With r²SCAN, we obtain for Zr6SnBi (space group Pm-3) an Im ε_inter at ħω = 3 eV of 14 and an Im ε_inter at ħω = 5 eV of 10.
Calculations on SrAg2CrF8 (space group P2/m) with r2SCAN+U yield an Ag 4d PDOS at EF (states/eV/Ag atom) of 0.30, a Sr 4d PDOS at EF (states/eV/Sr atom) of 0.003, a Cr 3d PDOS at EF (states/eV/Cr atom) of 0.14 and a F 2p PDOS at EF (states/eV/F atom) of 0.039.
Calculations on the Y3Ge2Si2 (001) surface (space group C2/m) (6.7 Å slab) with PET-OMat-S (machine-learned potential) yield a surface formation energy of 0.9 J/m².
With r²SCAN, we obtain for Sr2CuNiN2 (space group Pmmm) an average volume per atom of 17 A^3/atom.
With r2SCAN+D3, we obtain for AlH3 (space group R-3c) an average volume per atom of 8 A^3/atom. In experiments on AlH3 (Pnnm), the volume is 9.52 Å³/atom (293 K, diffraction).
Calculations on Ta15CrC16 (space group Im-3m) (double counting: fixed, bands: pbesol, kelvin: 600) with PBEsol+DMFT at 600 K with a fixed double counting, paramagnetic yield a theoretical paramagnetic-phase band gap from dynamical mean-field theory of 0.0 eV, a mass renormalisation factor within DMFT of 1.48, an electronic specific heat coefficient γ per formula unit from dynamical mean-field theory of 41.0 mJ/(mol K²), a DMFT persistent local moment of 1.45 Bohr magnetons and an equal-time local moment from DMFT of 2.37 Bohr magnetons.
With r2SCAN+U, we obtain for Na2AgUCl8 (space group P2/m) a mean Na Bader volume of 10.0 Å^3, a mean Ag Bader volume of 23.0 Å^3, a mean U Bader volume of 17.4 Å^3 and a mean Cl Bader volume of 34.3 Å^3.
With r²SCAN, we obtain for CaMg2Ge (space group P4/nmm) an optical dielectric constant (real part, 633 nm) of 12 and an imaginary part of the dielectric constant at a wavelength of 633 nm of 22.
With r²SCAN, we obtain for CoNiSi (space group Pnma) an EFG Vzz (Co) of 1.88 ×10²¹ V/m², a Co quadrupolar asymmetry parameter ηQ of 0.14, an absolute value of the nuclear quadrupole coupling constant of cobalt of 19.1 MHz, a highest Co NQR frequency of 4.09 MHz, an EFG Vzz (Ni) of -2.01 ×10²¹ V/m² and a Ni quadrupolar asymmetry parameter ηQ of 0.93.
Calculations on a CdSnAs2(110) [I-42d]/InAs(110) [F-43m] stack with r2SCAN+rVV10 yield a W_sep of 1.34 J/m², a minimum distance across the interface of 2.61 angstrom and an interface dipole Δ of 0.05 eV.
With r2SCAN+rVV10 shifted to the HSE06 gap, we obtain for C7H8CdN4O5S (space group P2_1) a n∞ of 1.72, a high-frequency dielectric constant of 2.97, a real part of the complex refractive index at 589 nm of 1.76, a long-wavelength birefringence of 0.259, a birefringence Δn at 589 nm of 0.286 and a νd of 33.
With r2SCAN+rVV10 shifted to the HSE06 gap, we obtain for Si3CCl8 (space group P-1) an index of refraction at 589 nm along a principal axis tilted 46° from b of 1.76, a n (λ = 589 nm, E at 24° to a) of 1.78 and an index of refraction at 589 nm along a principal axis tilted 44° from b of 1.79.
Calculations on Tl2Mn3Te6 (space group C2/m) with r2SCAN+rVV10 yield an electron occupation of the 6s subshell per thallium atom of 1.8, an occupied Tl 6s band center relative to the Fermi level of -5.29 eV, an electron occupation of the 6p subshell per thallium atom of 1.3, an electron occupation of the 3d subshell per manganese atom of 5.4, an occupied Mn 3d band center relative to the Fermi level of -3.51 eV and an electron occupation of the 5s subshell per tellurium atom of 1.8.
With r2SCAN+U, we obtain for Ba2YFe3O8 (space group P4/mmm) a bulk modulus K of 144 GPa.
Calculations on ThRuH3 (space group Cmcm) with r²SCAN yield a L* of 70, an a* value of 0.00, a yellowness (b*) of -2 and a CIELAB chroma C* of 2.
Calculations on Pb3CdSn2S6 (space group Amm2) with HSE06 yield a theoretical smallest valence-to-conduction band gap at the same k-point of 0.456 eV and a hole effective mass (harmonic mean over directions) of 0.208 mₑ.
With r²SCAN, we obtain for the (11-20) surface of KNaCu2Te2 (space group P-3m1) (6.6 Å film) a surface electron affinity (EA) of 2.5 eV.
Calculations on ErWO4 (space group Cmmm) with PBEsol yield an average volume per atom of 13 A^3/atom.
With r2SCAN with HSE06 band edges, we obtain for an Al(Si) center in rhombohedral alite (Ca3SiO5) (3a position with (x, y, z) = (0, 0, 0.66)) (remark: further charges may be stable; The perfect crystal gains by a distortion that a defect or a carrier set off in another calculation, so it is probably unstable at 0 K, and these numbers are for the undistorted form) an emission bandwidth at room temperature for electron capture by a center of charge 0 of 0.70 eV.
With r2SCAN+rVV10, we obtain for SrAg2Se2 (space group P-3m1) an energy above the convex hull of 12 meV per atom, a cohesive energy per atom of 3.75 eV per atom and a crystallographic density Dx of 6.29 g/cm³.
With r²SCAN, we obtain for Sc4Ti3O12 (space group P-1) a crystallographic density Dx of 4.20 g/cm³ and a cohesive energy per atom of 6.98 eV per atom.
Calculations on InCr(BO3)2 (space group R-3) with HSE06 yield a theoretical Eg^dir of 5.05 eV.
Calculations on Li2CaO2 (space group P-3m1) with AFQMC on the volume (with the RPA's size correction and r2SCAN+rVV10's curve) yield an AFQMC bulk modulus of 96.6 GPa and an AFQMC atomic volume of 10.52 A^3/atom.
Calculations on C12H11Br2NO4 (space group P-1) with r2SCAN+rVV10 yield an energy above the convex hull of 272 meV per atom, a cohesive energy per atom of 4.85 eV per atom and a crystallographic density Dx of 2.00 g/cm³.
Calculations on MoPdSe4 (space group P21/c) with SevenNet-l3i5 (machine-learned potential) (remark: doubtful: the cell and its end members may not have kept one structure) yield a PdSe2–MoSe2 mixing energy (Pbca endmembers as reference) of -22.47 meV per atom.
Calculations on D022 VNi3 ((001) biaxial strain, ε = +1.5%) with r²SCAN yield a strain perpendicular to the (001) plane of -1.610 %.
With r2SCAN+rVV10, we obtain for CoPd2Te6 (space group P-31m) a DOS at EF with SOC of 0.34 per eV per atom.
With PBEsol+D3(BJ), we obtain for SrO4Br2 (space group Ccce) (remark: doubtful: it relaxed to a cell whose proportions differ from the given one's by over 8%) a lowest q = 0 optical phonon frequency ν_opt (minus sign if imaginary) of 56.16 cm⁻¹.
Calculations on Tl2NpPu2S6 (space group C2/m) with r2SCAN+rVV10 yield a valence-band hole effective mass at an angle of 3° to a of 15 mₑ and a hole eff. mass (b direction) of 18 mₑ.
With r2SCAN+U, we obtain for Li8Mn2Pa2O11 (space group P1) a net spin moment of 0.0 μB per atom.
With r²SCAN, we obtain for YMg11Pd (space group C2/m) a reflectivity for light of wavelength 450 nm of 74 %, a reflectivity for light of wavelength 550 nm of 71 %, a reflectivity for light of wavelength 633 nm of 69 % and a reflectivity for light of wavelength 650 nm of 70 %.
Calculations on LaNi2Zn4 (space group P4_2/mnm) with r²SCAN yield a bulk modulus K of 104 GPa.